First-principles data

Mg2Si in Fm-3m, -2.4% uniaxial strain along [111]; DFT-r2SCAN; calculated electronic band gap: 0.27 eV; vs measured: unstrained Mg2Si (Fm-3m): band gap = 0.78 eV (0 K)
CsMnCrTe2 in I-4m2; r2SCAN+rVV10; theoretical density: 5.34 g/cm3; signed distance to the hull of all other phases (positive above): 11 meV/atom; cohesion energy: 3.38 eV/atom
Ba2AlSi3 in Cm; optB86b-vdW; net magnetic moment μ: 0.00 μB/atom
RbBiS2 in C2/c; r2SCAN+rVV10; pressure coefficient of the mean refractive index: 77.16 10⁻³ per GPa; maximum stress-optic coefficient: 106.65 per TPa; maximum M2 (longitudinal acoustic mode): 342.11 10⁻¹⁵ s³/kg; maximum Brillouin figure of merit n⁷p²/(ρv): 2762 10⁻⁹ m² s/kg
LaCu2 in P6/mmm; optB88-vdW; DOS within ~0.2 eV of EF: 0.621 states/eV per atom; average electron speed at the Fermi level: 5.396 10⁵ m/s
ordered Ba0.2Sr0.8O in C2/m; HSEsol; formation energy per atom: -2.80 eV/atom
zinc-blende CdS in F-43m, at 2 GPa; PET-OMAD-S (machine-learned potential) (remark: without LO-TO splitting); maximum zone-center phonon frequency (no LO-TO splitting): 246 cm^-1; vs measured: CdS (F-43m): highest zone-centre phonon = 246 cm⁻¹ (film, 4.1 nm, 100 K, in situ resonant Raman)
Tl2NiPdF6 in P4/mmm; r2SCAN+U; largest atom-resolved magnetic moment: 1.72 μ_B; saturation magnetisation μ_0M_s: 0.00 T; FM stabilisation energy against the most favourable competing order: -208 meV per magnetic atom
LiFeF4 in I41/a; r2SCAN+U; average volume per atom: 10.2 Å^3/atom
NaLu2OF5 in P1; DFT-HSE06; calculated electronic band gap: 7.25 eV
rock-salt YBi; DFT-r2SCAN; line resistivity at 8 nm linewidth and 300 K (square cross-section, r2SCAN): 98.8 μΩ-cm
La2YbTh2 in R-3m; DFT-r2SCAN; net magnetic moment μ: 0.00 μB/atom
gamma-LaB3O6; DFT-HSE06; calculated electronic band gap: 7.34 eV
high-temperature hexagonal CsCuCl3 in P63/mmc; DFT-r2SCAN; largest atom-resolved magnetic moment: 0.59 μ_B; saturation magnetisation μ_0M_s: 0.09 T; magnitude of the spin polarization at the Fermi level: 100 %; FM stabilisation energy against the most favourable competing order: 1 meV per magnetic atom; vs measured: CsCuCl3 (P6122): ordered moment = 0.58 μB (for Cu, at 4.2 K, by neutron diffraction, on a single crystal)
ordered Rb0.5Li0.5Sn in Fd-3m; DFT-r2SCAN; formation energy per atom: -0.32 eV/atom
MnCoSi in P-62m; DFT-r2SCAN; largest atom-resolved magnetic moment: 3.25 μ_B; saturation magnetisation μ_0M_s: 1.40 T; magnitude of the spin polarization at the Fermi level: 62 %; FM stabilisation energy against the most favourable competing order: 161 meV per magnetic atom; vs measured: MnCoSi (TiNiSi type, Pnma): ordered moment = 2.6 μB (for Mn)
CaLaFeAs4 in Fmm2; DFT-r2SCAN; net magnetic moment μ: 0.00 μB/atom
RbS3Cl in R3m; DFT-PBEsol; lowest zone-centre optic mode frequency (negative when imaginary): -69.14 cm^-1; one-third of the trace of the high-frequency dielectric tensor: 4.136; long-wavelength refractive index n∞ averaged over polarisation directions: 2.034
ScNi2P in Pnma; DFT-PBE; theoretical density: 6.05 g/cm3; signed distance to the hull of all other phases (positive above): 25 meV/atom; cohesion energy: 5.18 eV/atom; total density of states (TDOS) at EF: 0.43 per eV per atom
LaRu2P2 in I4/mmm; DFT-PBEsol; lowest principal resistivity ρ_min at 300 K (phonon scattering only): 18.58 μΩ-cm; electrical resistivity anisotropy ratio (max/min): 3.67; resistivity of a square wire of width 8 nm at 300 K: 23.5 μΩ-cm
MgMnFeCl6 in Pnn2; r2SCAN+U; average volume per atom: 21.9 Å^3/atom
MgSe in R3m; r2SCAN+D4; static dielectric constant: 6.6
SnO, ultrathin sheet; SevenNet-l3i5 (machine-learned potential); lowest zone-centre optic mode frequency (negative when imaginary): 91.84 cm^-1
Fe5Ni in C2/m; PET-OMat-S (machine-learned potential); bulk modulus B: 152 GPa
Ca2CrVO6 in P21/c; r2SCAN+U; theoretical density: 4.36 g/cm3; signed distance to the hull of all other phases (positive above): 40 meV/atom
hexagonal perovskite Ba5Nb4O15; DFT-r2SCAN; average volume per atom: 14.4 Å^3/atom; vs measured: volume = 14.28 Å³/atom (298 K, diffraction)
antifluorite Li2Se, +1.5% biaxial strain in the (001) plane; GLLB-SC; hole eff. mass (directional harmonic avg.): 0.667 m_e
rhombohedral LaOF; DFT (LDA); hole eff. mass (directional harmonic avg.): 2.148 m_e
Ga2Al4O9 in C2/c; DFT-r2SCAN; average volume per atom: 8.9 Å^3/atom
Mg2Hg in P4/nmm; r2SCAN, from the optical spectrum; free-carrier plasma frequency ωp: 7.45 eV
BaLa3Cu4O12 in Im-3; DFT-r2SCAN; theoretical density: 7.19 g/cm3; signed distance to the hull of all other phases (positive above): 20 meV/atom; cohesion energy: 5.26 eV/atom; total density of states (TDOS) at EF: 0.21 per eV per atom
TlNiCl3 in P63/mmc; r2SCAN+rVV10; theoretical density: 5.34 g/cm3; signed distance to the hull of all other phases (positive above): -15 meV/atom; cohesion energy: 3.42 eV/atom